Simulation summary

Formula & Space group & System & Functional & Remark & Result & experiment \\
\hline
Ag2PuCl6 & P42/mnm, #136 & - & r2SCAN+U & - & Ag 4d orbital occupancy per atom 9.9; centre of gravity of the occupied Ag 4d states with respect to the top of the valence band -1.86 eV; Pu 6d orbital occupancy per atom 2.1; Pu 5f orbital occupancy per atom 4.9; centre of gravity of the occupied Pu 5f states with respect to the top of the valence band -2.36 eV; Cl 3p orbital occupancy per atom 5.4 & - \\
Gd2MoO6 & C2/c & (42-1) surface & r2SCAN+rVV10 & - & surface ionization potential (IP) 6.33 eV & - \\
RbKZnSn & P21/m, #11 & - & r2SCAN & - & energy above hull (E_hull) 0.0 meV/atom; cohesive energy of the solid 1.82 eV/atom; density ρ 3.43 g/cm3; formation energy with SOC -0.243 eV/atom & - \\
PbTh2N2 & I4/mmm & - & r2SCAN & - & bandwidth of hyperbolic dispersion 1.03 eV; average interband contribution to Im(ε) in the 800–2500 nm range 15 & - \\
Si2BAs & I-42d, #122 & T = 300 K & r2SCAN & - & a-axis lattice thermal conductivity 90 W/m·K; lattice thermal conductivity κl in the b direction 90 W/m·K; κ_lat (c axis) 87 W/m·K & - \\
Sr2MnNbO6 & C2/c & - & r2SCAN+U & - & average on-site plus induced spin moment μs per Mn 4 μ_B & - \\
NiP4O11 (nickel ultraphosphate) & P21/c, #14 & - & r2SCAN+U shifted to the HSE06 gap & - & n∞ 1.58; high-frequency dielectric constant 2.51; real refractive index (589 nm) 1.60; long-wavelength Δn 0.038; birefringence at 589 nm 0.039; constringence 76 & - \\
BaAg2InGa & Imm2, #44 & - & r2SCAN & - & Re(ε) at 633 nm -8.3; imaginary part of the relative permittivity at 633 nm 19 & - \\
MgPdPt14 & P4/mmm, #123 & - & r2SCAN & - & interband ε2 at 3 eV 11; interband ε2 at 5 eV 4.7 & - \\
GdAu & Cmcm, #63 & - & r2SCAN & - & single-crystal elastic constant C11 105 GPa; single-crystal elastic constant C12 59.9 GPa; single-crystal elastic constant C13 70.3 GPa; single-crystal elastic constant C22 137 GPa; single-crystal elastic constant C23 75.1 GPa; single-crystal elastic constant C33 124 GPa & - \\
cubic MgAl2O4 (100)/tetragonal Ag2ZnSnS4 (001) heterointerface & - & - & r2SCAN+rVV10 with HSE06 band edges & - & valence band offset of the film with respect to the substrate -3.39 eV; conduction band offset of the film with respect to the substrate 2.56 eV & - \\
C21H13ClO & P-1, #2 & - & r2SCAN+rVV10 & - & energy above hull (E_hull) 206 meV/atom; cohesive energy of the solid 5.47 eV/atom; density ρ 1.47 g/cm3 & - \\
post-perovskite calcium iridate & - & - & r2SCAN & - & ratio of bulk to shear moduli (K/G) 2.18; longitudinal sound velocity 5.93 km/s; vt 3.16 km/s; mean acoustic wave velocity 3.53 km/s; Debye temperature 469 K; κph,min 1.4 W/m·K & Debye temperature 433 K (polycrystal, calorimetric, Cp/T against T^2 below 14 K) \\
LuYO2(O2) & Cm, #8 & nitrogen substitutional on oxygen, 2a site at x = 0.59, y = 0, z = 0.78, in equilibrium with the competing phases the host would decompose into & r2SCAN with HSE06 band edges & further charges may be stable & formation energy in the +2 charge state with the Fermi level at the valence band maximum 1.77 eV; formation energy in the +1 charge state with the Fermi level at the valence band maximum 2.32 eV; formation energy in the 0 charge state with the Fermi level at the valence band maximum 4.45 eV; formation energy in the -1 charge state with the Fermi level at the valence band maximum 7.10 eV & - \\
Ba2Ga3Al4Sn & P-4m2, #115 & - & r2SCAN & - & G 37.2 GPa; Young modulus 90.5 GPa; Poisson's ratio 0.22; density ρ 4.96 g/cm3; incompressibility K 53.4 GPa; elastic anisotropy (universal index) 0.67 & - \\
Cs3Li2PuBr9 & P-3m1, #164 & - & r2SCAN+rVV10 & - & electron effective mass along the c axis 14 m0 & - \\
Mg3TeSe2 & Immm, #71 & -1% (010) biaxial strain & OFR2 & - & average volume per atom 21.5 Å3/atom & - \\
Cd2Ge2AsP3 & C2 & holes & HSE06 + spin-orbit coupling & - & (S²σ/τ)_max at T = 300 K subject to abs(S) ≥ 100 μV/K 6.8 ×10¹⁰ W/(m K² s); (S²σ/τ)_max at T = 600 K subject to abs(S) ≥ 100 μV/K 32 ×10¹⁰ W/(m K² s) & - \\
AsTeSe & C2/m, #12 & - & r2SCAN+rVV10 & - & average volume per atom 28.2 Å3/atom & - \\
Ac2MgH8 & Imm2, #44 & - & r2SCAN shifted to the HSE06 gap & - & threshold energy for direct absorption of 1 per micrometer 3.63 eV; computed offset of the absorption onset above the band gap 0.74 eV; threshold energy for direct absorption of 10 per micrometer 3.74 eV; direct-transition absorption coefficient α(589 nm) 0.00 per μm; photovoltaic efficiency limit of a 0.5 μm film from direct optical transitions 0.6 % & - \\
PaU2PuAs4 & P2/m, #10 & - & r2SCAN & - & absolute value of the spin moment μS at the Pa site (SOC included) 0.61 μ_B; absolute value of the spin moment μS at the U site (SOC included) 2.13 μ_B; absolute value of the spin moment μS at the Pu site (SOC included) 4.67 μ_B; net spin magnetisation including spin-orbit coupling 1.06 μB per formula unit & - \\
ZrRh5In4 & P4/mmm, #123 & - & r2SCAN & - & absorption cross section per unit volume of a small sphere in water from 400 to 700 nm 16 μm²/μm³; absorption cross section per unit volume of a small sphere in water from 700 to 1350 nm 6.6 μm²/μm³ & - \\
ordered AlP0.5As0.5 & Pca21, #29 & neutral antisite aluminum on the arsenic sublattice, simulation box of 32 atoms & TM & - & computed largest gap near EF 0.342 eV; computed E_gap (HOMO-LUMO) 0.342 eV & - \\
Sr5Bi2OS & P4/mmm, #123 & - & r2SCAN+rVV10 shifted to the HSE06 gap & - & n∞ 2.65; high-frequency dielectric constant 7.04; real refractive index (589 nm) 3.27; long-wavelength Δn 0.037; birefringence at 589 nm 0.164; threshold energy for direct absorption of 1 per micrometer 1.51 eV & - \\
MnCr2S4 (manganese thiochromite) & C2/m, #12 & T = 300 K & r2SCAN & - & median phonon MFP for thermal transport 24 nm; thermal-conductivity-weighted median phonon group velocity 3.1 km/s; median lifetime of heat-carrying phonons 8.0 ps & - \\
PdNbO4 & P2/c, #13 & - & r2SCAN & - & ΔEf -1.81 eV/atom & - \\
zinc-blende CdS & F-43m & interstitial Ti & HSE06 & - & 300 K emission peak width (FWHM) for capture of a VBM hole by the +2 charge state 0.47 eV & - \\
Ni4SnAs3 & Imm2, #44 & - & r2SCAN & metallic, and in good metals electrons carry most of the heat & ratio of bulk to shear moduli (K/G) 2.53; longitudinal sound velocity 5.17 km/s; vt 2.63 km/s; mean acoustic wave velocity 2.95 km/s; Debye temperature 358 K; κph,min 0.97 W/m·K & - \\
rhombohedral Sb2Te3 (0001) grown on cubic BaF2 (111) & - & - & r2SCAN+rVV10 & - & ideal work of separation 0.300 J m⁻²; shortest film–substrate distance 3.53 Å; dipole-induced potential shift at the interface 0.193 eV & - \\
Au5Zn2Ga2 & C2/m, #12 & - & r2SCAN & - & spectral reflectance R(λ) at 450 nm 68 %; spectral reflectance R(λ) at 550 nm 69 %; spectral reflectance R(λ) at 633 nm 70 %; spectral reflectance R(λ) at 650 nm 70 % & - \\
FeRh8 & I4/mmm, #139 & - & r2SCAN & - & interband ε2 at 0.5 eV 249; interband ε2 at 0.75 eV 127; interband ε2 at 1 eV 96; interband ε2 at 1.25 eV 76; interband ε2 at 1.5 eV 58; interband ε2 at 2 eV 32 & - \\
AgAuZn & P63/mmc, #194 & - & r2SCAN & - & mean Bader charge on silver atoms 0.09 e; mean Bader charge on gold atoms -0.64 e; mean Bader charge on zinc atoms 0.55 e & - \\